Task: estimate the DFT-r2SCAN result for cubic LiCa4In3 (Im-3m, cubic).
Answer: bulk modulus B 34 GPa

Q: What does DFT-r2SCAN give for monoclinic CsHB2P2O9 (P21/c, monoclinic)?
A: The energy above the convex hull is 0.0 meV/atom, the cohesive energy is 5.56 eV/atom and the calculated density is 3.18 g/cc.
As measured, Cs(B2P2O8(OH)) (phase not stated) has a density of 3.189 g/cm³ (monoclinic, X-ray density).

Q: What does DFT-PBEsol give for tetragonal NbRh2Hg (I4/mmm, tetragonal) (-2% (001) biaxial strain)?
A: The minimum optical phonon frequency ω_min at the Γ point (imaginary modes negative) is 101.3 1/cm.

Task: estimate the r2SCAN+rVV10 result for triclinic C8H20I4N4Zn (P-1, triclinic).
Answer: dNN(N–H) 1.02 Å, dNN(H–C) 1.09 Å, dNN(N–Zn) 2.14 Å, dNN(Zn–I) 2.57 Å, dNN(H–I) 2.79 Å and minimum I–I interatomic distance 2.91 Å

Q: What does r2SCAN+rVV10 give for orthorhombic ScGe(010) on rhombohedral RbNdS2(10-14)?
A: The shortest interatomic distance across the interface is 2.64 Å and the dipole-induced potential shift at the interface is 0.51 eV.

Task: estimate the r2SCAN+rVV10 shifted to the HSE06 gap result for ZnWO4 (C2/c).
Answer: refractive index in the long-wavelength limit 2.12, high-frequency dielectric constant 4.50, 589 nm refractive index 2.18, long-wavelength refractive-index anisotropy 0.235, birefringence at a wavelength of 589 nm 0.259 and νd 29
Experiment gives ZnWO4 (P2/c) a refractive index of 2.2.

Task: estimate the r2SCAN+U+rVV10 result for sanguite (potassium copper trichloride).
Answer: magnetic moment per atom 0.00 μB per atom

Q: What does r2SCAN+rVV10 give for BaSrIrCu (R3m)?
A: The C11 is 80.3 GPa, the C12 is 33.9 GPa, the C13 is 8.1 GPa, the C33 is 32.2 GPa, the C44 is 3.0 GPa and the C14 is 1.2 GPa.

Q: What does DFT-r2SCAN give for D03 triiron silicide (uniaxially strained by -1.2% along [110])?
A: The minimum optical phonon frequency ω_min at the Γ point (imaginary modes negative) is 236.9 1/cm.

Q: What does DFT-r2SCAN give for K3Tl3RuO8 (C2/m)?
A: The ⟨V_Bader⟩(K) is 18.6 Å3, the ⟨V_Bader⟩(Tl) is 17.9 Å3, the ⟨V_Bader⟩(Ru) is 10.6 Å3 and the ⟨V_Bader⟩(O) is 14.3 Å3.

Q: What does r2SCAN-L give for tetragonal Pt5Pd (P4/mmm, tetragonal) (remark: doubtful: it includes the strain energy of another functional's geometry)?
A: The formation enthalpy is 0.00 eV/atom.

Q: What does r2SCAN+rVV10 shifted to the HSE06 gap give for monoclinic Ca6P2NBr3 (C2/m, monoclinic)?
A: The calculated absorption onset relative to the band gap is 0.30 eV, the direct absorption onset at α = 10 μm⁻¹ is 3.09 eV, the direct contribution to the absorption coefficient at 589 nm is 0.00 per μm and the theoretical maximum power conversion efficiency of a 0.5 μm thick solar cell from direct absorption is 6.5 %.

Task: estimate the r2SCAN+rVV10 result for monoclinic (NO2)AsF6 (nitronium hexafluoroarsenate) (C2/m, monoclinic).
Answer: main component Vzz of the EFG tensor at As -0.61 ×10²¹ V/m², arsenic electric field gradient (EFG) asymmetry parameter 0.65, absolute value of the nuclear quadrupole coupling constant of arsenic 4.55 MHz, highest As NQR frequency 2.43 MHz, main component Vzz of the EFG tensor at N 0.23 ×10²¹ V/m² and nitrogen electric field gradient (EFG) asymmetry parameter 0.87

Q: What does DFT-r2SCAN give for Sc2Mg3Hg3 (R3m)?
A: The magnetic moment per atom is 0.00 μB per atom.

Task: estimate the rVV10 result for GeBi2S4 (R-3m).
Answer: calculated band gap 0.65 eV

Q: What does DFT-r2SCAN give for Bi12GeO20 (I23) (remark: signs depend on the cell's orientation)?
A: The bare electronic contribution to r41 is -0.54 pm/V.

Task: estimate the DFT-r2SCAN result for monoclinic K2ThGe2O6 (C2/m, monoclinic).
Answer: electronic band gap at the r2SCAN level without SOC 4.49 eV

Q: What does rVV10 give for an ultrathin sheet of rhombohedral Zr3TiSe8 (R-3m, rhombohedral) (1-layer slab)?
A: The cleaving energy is 0.36 J m⁻².

Task: estimate the DFT-r2SCAN result for triclinic Pd2Cu4Au5 (P-1, triclinic).
Answer: ⟨V_Bader⟩(Pd) 15.5 Å3, ⟨V_Bader⟩(Cu) 11.3 Å3 and ⟨V_Bader⟩(Au) 17.7 Å3

Task: estimate the DFT-r2SCAN result for tetragonal Sr2NbO4 (I4/mmm, tetragonal).
Answer: largest local moment 0.29 μB, net magnetization 0.00 T, magnitude of the spin polarization at the Fermi level 0.00 % and energy advantage of parallel spin alignment over the best alternative arrangement -6 meV per magnetic atom

Q: What does DD-RSH-CAM give for the P(Si) defect in bridgmanite (magnesium metasilicate) (Pnma, orthorhombic)?
A: The (−1/+1) level relative to the valence band maximum is 6.80 eV and the (−1/+1) level's depth below the conduction band minimum is 3.07 eV.

Task: estimate the r2SCAN+rVV10 shifted to the HSE06 gap result for trigonal Rb3As2Br9 (P-3m1, trigonal).
Answer: calculated absorption onset relative to the band gap 0.05 eV, direct absorption onset at α = 10 μm⁻¹ 2.83 eV, direct contribution to the absorption coefficient at 589 nm 0.00 per μm and theoretical maximum power conversion efficiency of a 0.5 μm thick solar cell from direct absorption 11.9 %

Q: What does DFT-r2SCAN give for the (100) face of orthorhombic ZrTi2C (Cmmm, orthorhombic)?
A: The vacuum work function is 4.02 eV.

Q: What does DFT-r2SCAN give for YSc3Ni2 (Pmc21)?
A: The bulk modulus B is 74 GPa.

Task: estimate the DFT-r2SCAN result for orthorhombic Ti5Ge4 (Pnma, orthorhombic) (300 K).
Answer: phonon frequency below which 50% of the heat is carried 69 1/cm and phonon frequency below which 90% of the heat is carried 155 1/cm

Q: What does r2SCAN's bands fitted to HSE06's (with spin-orbit coupling) give for antiperovskite Ca3BiN?
A: The E_CBM − E_VBM of the bands used (HSE06+SOC) is 0.63 eV.

Task: estimate the DFT-r2SCAN result for monoclinic ZnSc6Se3S2 (C2/m, monoclinic).
Answer: L* value 70, color coordinate a* 3, b* (CIELAB color) 11 and colour coordinate C* (CIELAB) 12

Q: What does DFT-PBEsol give for tetragonal CaInZnSi2 (I-4m2, tetragonal)?
A: The D(E) averaged from about 0.2 eV below to about 0.2 eV above EF is 0.326 states/eV per atom.

Task: estimate the r2SCAN+rVV10 result for rhombohedral NbSeI (R3m, rhombohedral).
Answer: rms displacement of Nb along c at 298 K 0.084 Å, square root of the mean-square displacement (MSD) of Nb along an axis normal to c at 298 K 0.081 Å, rms displacement of Se along c at 298 K 0.092 Å, square root of the mean-square displacement (MSD) of Se along an axis normal to c at 298 K 0.092 Å, rms displacement of I along c at 298 K 0.090 Å and square root of the mean-square displacement (MSD) of I along an axis normal to c at 298 K 0.093 Å

Q: What does DFT (LDA) give for indium monotelluride-II?
A: The mean atomic volume is 28.1 Å³ per atom.
In the lab, it shows a volume of 29.22 Å³/atom (diffraction).

Q: What does r2SCAN+U give for Ti6VO12 (P-1)?
A: The net magnetization is 0.30 T.

Q: What does DFT-r2SCAN give for cubic MnFeCoSb (F-43m, cubic)?
A: The formation enthalpy is 0.01 eV/atom.